DFT results

## cubic perovskite SrFeO3 in Pm-3m, (211) surface
r²SCAN results
surface formation energy: 1.12 J/m2

## Ba₂O₈I₃Br in #5
r²SCAN results
mean high-frequency relative permittivity: 3.715
zero-frequency electronic refractive index (directional average): 1.927

## PdAgAu₂Sn₆ in #14
r²SCAN results
Pd 4d PDOS at E_F (states/eV/Pd atom): 0.19
Ag 4d PDOS at E_F (states/eV/Ag atom): 0.064
Au 5d PDOS at E_F (states/eV/Au atom): 0.087
Sn 5s PDOS at E_F (states/eV/Sn atom): 0.076
Sn 5p PDOS at E_F (states/eV/Sn atom): 0.44

## glassy Al₂₅Si₁₂.₅O₆₂.₅, Cr_Si defect, averaged over sites
HSE results
remark: this method failed its lab check; a learned potential made the glass; HSE06 spreads holes too much in silica; the carrier often lies away from the defect
(2+/+) CTL below the CBM: 5.69 eV

## Nb3MoN4 in P-6m2
r²SCAN results
cell length a: 2.954 Å
lattice parameter c: 11.12 Å
ρ: 8.507 g/cm^3
average nearest-neighbor distance: 2.191 Å
distance from molybdenum to the closest atom in its first coordination shell: 2.172 Å
distance from molybdenum to the furthest atom in its first coordination sphere: 2.172 Å

## NbPt₄ in #87
GGA-PBEsol results
lowest ω_opt(Γ) (< 0 if imaginary): 103.9 cm^-1

## FeSc₂TiO₆ in #1
r2SCAN+U results
remark: Some of its fitted couplings may be false, so none of these values can be relied on
Weiss constant θ: -1.4 K

## C₈H₃BrS₃ in #14
r2SCAN+rVV10 results
hole effective mass along the b axis: 3.7 mₑ
hole effective mass along c: 5.2 mₑ

## RhSeI in P21/m
r2SCAN+rVV10 results
mean atomic volume: 25.7 Å3/atom

## YGa₆Al₅ in #65
r²SCAN results
CIELAB lightness: 93
CIE a*: -1
CIE b*: 0.00
CIE 1976 a,b chroma: 1

## tetragonal LiBO₂, valence-band holes
r2SCAN+SOC results
maximum power factor per unit relaxation time (PF/τ) at 300 K: 25 ×10¹⁰ W/(m K² s)
maximum power factor per unit relaxation time (PF/τ) at 600 K: 57 ×10¹⁰ W/(m K² s)
maximum power factor per unit relaxation time (PF/τ) at 900 K: 68 ×10¹⁰ W/(m K² s)

## CaCu₂SiSe₄ in #23
GGA-PBEsol results
highest Γ-point phonon frequency of the simulation cell: 406.2 cm^-1

## CaNiIrSi₂ in #119
r²SCAN results
NN Ir–Si separation: 2.35 Å
NN Ni–Si separation: 2.35 Å
NN Ca–Si separation: 3.09 Å

## SrSiO3 in P-1, (001) surface
the study of adsorption in HSE06 (starting from r2SCAN's structures) results
ΔE_ads(OH) at the HSE06 level: 2.29 eV

## MgHfPtGa in #216
r²SCAN results
calculated band gap E_g: 0.00 eV

## Au₉InSn₂ in #2
r²SCAN results
Au 5d PDOS at E_F (states/eV/Au atom): 0.081
In 5s PDOS at E_F (states/eV/In atom): 0.13
In 5p PDOS at E_F (states/eV/In atom): 0.36
Sn 5s PDOS at E_F (states/eV/Sn atom): 0.098
Sn 5p PDOS at E_F (states/eV/Sn atom): 0.42

## Pb₅S₂I₆ in #12
r2SCAN+rVV10 results
stiffness coefficient c11: 29.1 GPa
stiffness coefficient c12: 16.2 GPa
stiffness coefficient c13: 14.6 GPa
stiffness coefficient c22: 40.4 GPa
stiffness coefficient c23: 17.4 GPa
stiffness coefficient c33: 34.7 GPa

## InAlPAs in #25, lattice fixed to that of InGaPAs
r²SCAN results
lowest ω_opt(Γ) (< 0 if imaginary): 49.89 cm^-1

## CdBe₃Te₄ in #31
r2SCAN+rVV10 results
K_0: 55 GPa

## MnNiPdGa in #216
r²SCAN results
interband ε_2 at 0.5 eV: 11
interband ε_2 at 0.75 eV: 8.1
interband ε_2 at 1 eV: 9.4
interband ε_2 at 1.25 eV: 11
interband ε_2 at 1.5 eV: 8.5
interband ε_2 at 2 eV: 10

## PrScO3 in Pnma
revPBE+D3 results
cell length a: 5.812 Å
lattice parameter b: 8.051 Å
lattice parameter c: 5.612 Å
measured: a = 5.78, b = 8.025, c = 5.608 Å (diffraction, on the paper's own axes)

## Cu₃Mo₂O₉ in #2, neutral V_O defect, 2i, frac. coords. 0.03 0.02 0.33, μ_O at the O-rich limit
r²SCAN results
unrelaxed defect formation energy: 3.02 eV
change in net magnetic moment: 0.0 μ_B

## CNH₆F in #160, ε_biax = +1.5% in the (0001) plane, all other strains zero
r2SCAN+D3(BJ) results
lowest ω_opt(Γ) (< 0 if imaginary): 123.7 cm^-1

## K₂Ho₂PaS₆ in #12
HSE results
remark: 4f levels left out
calculated band gap E_g: 1.95 eV

## AlGa₇N₈ in #156
r2SCAN+rVV10 results
remark: doubtful: it includes the strain energy of another functional's geometry
energy of mixing ΔE_mix (reference states: AlN and GaN, both in space group P63mc): 1.971 meV/atom

## Bi2OS2 in P4/nmm, temperature: 900, bands: hse06, carriers: holes, doping: 19
strained cells' stresses (r2SCAN+rVV10) results
P-wave modulus M as provided to AMSET: 113 GPa

## MnFeGe in #59, ε_biax = +2.4% in the (001) plane, all other strains zero
GGA-PBEsol results
strain energy E_s: 14.61 meV/atom
average of the two in-plane principal stresses (tension taken as positive): 7.534 GPa

## Mn in #225, Zn_Mn defect, 1 out of 27
PBEsol+DMFT results
largest long-lived d-shell local moment in the paramagnetic state: 0.601 μ_B
largest instantaneous d-electron local moment: 2.116 μ_B

## Ce₂CuMnS₅ in #36
r²SCAN results
μ_Cu: -0.12 μ_B
μ_Mn: 4.15 μ_B

## Ti2NiAl8 in P4/mmm
EAM (force field) results
lowest ω_opt(Γ) (< 0 if imaginary): 65.24 cm^-1

## glassy 55.4SiO₂–44.6CaO (mol%)
r2SCAN+rVV10 results
remark: a learned potential made the glass
Cahill-Watson-Pohl minimum thermal conductivity at T = 300 K: 1.0 W m-1 K-1
Cahill-Pohl minimum thermal conductivity at high temperature: 1.1 W m-1 K-1
longitudinal acoustic (LA) sound velocity v_LA: 5.64 km/s
transverse speed of sound: 3.08 km/s

## ZnPbGe4N2 in P-6m2
optB88-vdW results
calculated band gap E_g: 0.00 eV